{"formula": "cesium calcium iodide", "sg": "Cmcm, no. 63", "xc": "HSE06", "computed E_g (direct) [eV]": 4.686, "harmonic average of the effective mass of holes over crystal directions [m0]": 0.997, "G_VRH [GPa]": 6.67, "polycrystalline Young's modulus (Hill) [GPa]": 17.14, "Voigt-Reuss-Hill Poisson ratio ν_VRH": 0.284, "longitudinal wave velocity of the polycrystalline aggregate [km/s]": 2.342}
{"formula": "RbCN", "sg": "Pmmn, no. 59", "case": "on the lattice of KCN", "xc": "r2SCAN", "computed E_g (direct) [eV]": 5.688}
{"formula": "ordered Cd0.25Zn0.75S0.625Se0.375", "sg": "P3m1, no. 156", "xc": "optB88-vdW", "computed E_g (direct) [eV]": 0.857}
{"formula": "Na2BiH", "sg": "I4mm, no. 107", "xc": "LDA", "computed E_g (direct) [eV]": 0.424}
{"formula": "MgZn5S2Se4", "sg": "Cm, no. 8", "xc": "HSE06", "computed E_g (direct) [eV]": 2.729}
{"formula": "InGa2As2Sb", "sg": "Cm, no. 8", "case": "(010)-oriented surface, 4.2 Å film", "xc": "HSE06", "computed E_g (direct) [eV]": 2.204}
{"formula": "Cu2ZnBr4", "sg": "P-42m, no. 111", "xc": "r2SCAN", "computed E_g (direct) [eV]": 1.528}
{"formula": "zirconium(IV) nitride", "sg": "R-3m, no. 166", "xc": "r2SCAN", "computed E_g (direct) [eV]": 1.474, "experiment": "Zr3N4 (cubic Th3P4 type, I-43d): band gap = 1.6 eV (direct; spectroscopy combined with theory, soft X-ray spectroscopy)"}
{"formula": "NaLaAuSb", "sg": "F-43m", "xc": "HSEsol", "computed E_g (direct) [eV]": 0.612}
{"formula": "K2GaYO4", "sg": "P2/m, no. 10", "case": "on the lattice of K2GaInO4", "xc": "r²SCAN+rVV10", "computed E_g (direct) [eV]": 3.627}
{"formula": "ordered Cd0.2Mg0.8Se0.4Te0.6", "sg": "C2/m, no. 12", "case": "at 1.5 GPa", "xc": "HSEsol", "computed E_g (direct) [eV]": 1.274}
{"formula": "Cs3RbAs4H4", "sg": "P1", "case": "at 3 GPa", "xc": "r2SCAN", "computed E_g (direct) [eV]": 0.707}
{"formula": "cubic boron arsenide", "case": "+3% uniaxial strain along [001]", "xc": "HISS", "computed E_g (direct) [eV]": 4.357, "energy relative to the unstrained structure [meV per atom]": 10.85, "tension-positive uniaxial stress [GPa]": 8.699, "experiment": "unstrained BAs (zinc blende, F-43m): smallest direct gap = 4.12 eV (300 K, spectroscopic ellipsometry)"}
{"formula": "Pb4Sn3Se2Te5", "sg": "R3m, no. 160", "case": "-2.25% biaxial strain in the (0001) plane", "xc": "HSE06", "computed E_g (direct) [eV]": 0.628}
{"formula": "ordered Na0.5Li0.5HS", "sg": "C2, no. 5", "xc": "B1WC", "computed E_g (direct) [eV]": 4.438}
{"formula": "LaGaN2", "sg": "P3121, no. 152", "case": "-1.2% uniaxial strain along [0001]", "xc": "TASK", "computed E_g (direct) [eV]": 4.068}
{"formula": "SnBrI", "sg": "Pnma, no. 62", "xc": "vdW-DF2", "computed E_g (direct) [eV]": 2.279}
{"formula": "C5H3ClN2O2", "sg": "P1, no. 1", "case": "at 8 GPa", "xc": "optB86b-vdW", "computed E_g (direct) [eV]": 2.295}
{"formula": "ZnPb5Se6", "sg": "C2/m", "case": "on the lattice of CdPb5Se6", "xc": "SOGGA11-X", "computed E_g (direct) [eV]": 2.918}
{"formula": "MgCd2ZnSO3", "sg": "Pm, no. 6", "case": "+1.6% uniaxial strain along [010]", "xc": "HSE12s", "computed E_g (direct) [eV]": 2.010, "energy relative to the unstrained structure [meV per atom]": 1.128, "tension-positive uniaxial stress [GPa]": 1.439}
{"formula": "CO2", "sg": "P42/mnm", "case": "at 2 GPa", "xc": "r²SCAN+D4", "computed E_g (direct) [eV]": 7.913}
{"formula": "delafossite copper gallium oxide", "case": "at 7.5 GPa", "xc": "PBEsol", "computed E_g (direct) [eV]": 1.882, "experiment": "CuGaO2 (Pna21) at ambient pressure: band gap = 1.47 eV (powder, diffuse reflectance absorption edge)"}
{"formula": "C30H36Br2N2O4", "sg": "P-1", "case": "at 1.5 GPa", "xc": "optB88-vdW", "computed E_g (direct) [eV]": 1.617}
{"formula": "NbO2I", "sg": "Pnma", "case": "sheet, 1 layer", "xc": "LDA", "computed E_g (direct) [eV]": 1.008}